With CHGNet 0.3.0 (machine-learned potential), we obtain for fcc Rh (+2% uniaxial strain along [110]) a volume of 14.3 Å³ per atom. When unstrained Rh (Fm-3m) is measured, the volume is 13.75 Å³/atom (diffraction).

With HISS, we obtain for tetragonal Ti$_{2}$RhPt (P4/mmm) a volume of 14.8 Å³ per atom.

Calculations on Ca2MgS3 (P-3m1) with r2SCAN+rVV10 yield a volume of 21.0 Å³ per atom.

Calculations on SrPd3PtAg (R3m) with HSE06 yield a volume of 18.6 Å³ per atom.

Calculations on tetragonal Ba$_{5}$Ag$_{4}$In (P4/mmm) with r²SCAN yield a volume of 34.9 Å³ per atom.

With r²SCAN, we obtain for orthorhombic La$_{3}$IrO$_{7}$ (Cmcm) a volume of 14.5 Å³ per atom.

Calculations on Pd4Cu3InSn (Cm) with HSEsol yield a volume of 14.6 Å³ per atom.

With r²SCAN, we obtain for rhombohedral CaFeIn$_{3}$O$_{4}$ (R$\bar{3}$m) a volume of 17.3 Å³ per atom.

Calculations on monoclinic RhCu$_{3}$Zn$_{6}$ (P2$_{1}$/m) with r²SCAN yield a volume of 12.9 Å³ per atom.

With r2SCAN+rVV10, we obtain for tetragonal Rb$_{2}$TiCl$_{5}$F (I4mm) a volume of 25.8 Å³ per atom.

Calculations on Ni2AsSe (P-6m2) with r²SCAN yield a volume of 14.7 Å³ per atom.

With r²SCAN, we obtain for Zr2Co2Sn (Cmmm) a volume of 17.4 Å³ per atom.

Calculations on Au3Pd2 (I4/mmm) with PBEsol yield a volume of 16.0 Å³ per atom.

With rigid-ion Morse (force field), we obtain for rhombohedral ScZn$_{3}$AlO$_{6}$ (R3m) (at 4.5 GPa) a volume of 10.8 Å³ per atom.

With optB88-vdW, we obtain for Mg2ZnO3 (Immm) (at 8 GPa) a volume of 9.3 Å³ per atom.

With r²SCAN, we obtain for rhombohedral Ni$_{3}$RhS$_{6}$ (R3) a volume of 15.4 Å³ per atom.

Calculations on IrFeZn6 (Pmm2) with MACE-MPA-0 (machine-learned potential) (remark: not the ground state) yield a volume of 13.8 Å³ per atom.

With r2SCAN+rVV10, we obtain for triclinic AgCuCl$_{6}$ (P$\bar{1}$) a volume of 25.8 Å³ per atom.

Calculations on monoclinic Hf$_{3}$PtS$_{2}$Se$_{6}$ (P2/m) (+0.5% uniaxial strain along [010]) with PET-OMat-S+D3(BJ) (machine-learned potential) yield a volume of 22.8 Å³ per atom.

Calculations on rhombohedral Ga$_{7}$N$_{3}$Sb$_{4}$ (R3) with PBEsol yield a volume of 19.3 Å³ per atom.

Calculations on cubic NbVWMo (F$\bar{4}$3m) with r²SCAN yield a volume of 15.6 Å³ per atom.

Calculations on C4H6HgN8S2 (P21/c) with r2SCAN+rVV10 yield a volume of 11.5 Å³ per atom. In the lab, it shows a volume of 12.20 Å³/atom (293 K, diffraction).

Calculations on trigonal In$_{2}$Al$_{4}$As$_{3}$Bi$_{3}$ (P3m1) with PET-OMAD-S+D3(BJ) (machine-learned potential) yield a volume of 27.9 Å³ per atom.

With PET-OMAD-S (machine-learned potential), we obtain for rhombohedral NaNbO$_{3}$ (R3c) a volume of 12.0 Å³ per atom. Experiment gives it a volume of 11.93 Å³/atom (84 K, diffraction).